First-principles data

| Compound | Space group | Functional | Remark | Result | observed |
|---|---|---|---|---|---|
| hcp zirconium | - | rev-vdW-DF2 | - | longitudinal sound velocity 4.62 km/s; transverse speed of sound 2.22 km/s; θ<sub>Debye</sub> 260 K | longitudinal speed of sound = 4.695 km/s (polycrystal, 298 K, ultrasonic), transverse speed of sound = 2.25 km/s (polycrystal, 293 K), Debye temperature = 291 K (calorimetric, low-temperature limit) |
| amorphous Si79B21 oxide | - | r2SCAN+rVV10 | a learned potential made the glass; the cells have voids | longitudinal sound velocity 5.18 km/s; v<sub>T</sub> 3.16 km/s | - |
| c-silicon | - | RPBE | - | longitudinal sound velocity 8.65 km/s; transverse speed of sound 5.27 km/s; θ<sub>Debye</sub> 627 K | longitudinal speed of sound = 8.95 km/s (298 K, isotropic average from elastic moduli), transverse speed of sound = 5.34 km/s, Debye temperature = 640 K (bulk value) |
| fluorite cadmium fluoride | - | BLYP | - | longitudinal sound velocity 4.55 km/s; transverse speed of sound 2.06 km/s; θ<sub>Debye</sub> 275 K | longitudinal speed of sound = 4.838 km/s (fluorite, 295 K, Hill average of single-crystal constants, ultrasonic pulse), transverse speed of sound = 2.26 km/s (fluorite, 295 K, Hill average of single-crystal constants, ultrasonic pulse), Debye temperature = 322.7 K (fluorite, 295 K, from elastic constants, Hill average of single-crystal constants, ultrasonic pulse) |
| amorphous Si59B32Al9 oxynitride with 6% N | - | r2SCAN+rVV10 | a learned potential made the glass | longitudinal sound velocity 5.82 km/s; v<sub>T</sub> 3.35 km/s | - |
| zinc-blende indium arsenide | F-43m | optB88-vdW | - | longitudinal sound velocity 3.92 km/s; transverse speed of sound 2.14 km/s; θ<sub>Debye</sub> 228 K | longitudinal speed of sound = 4.2 km/s, transverse speed of sound = 2.35 km/s, Debye temperature = 249 K (sphalerite) |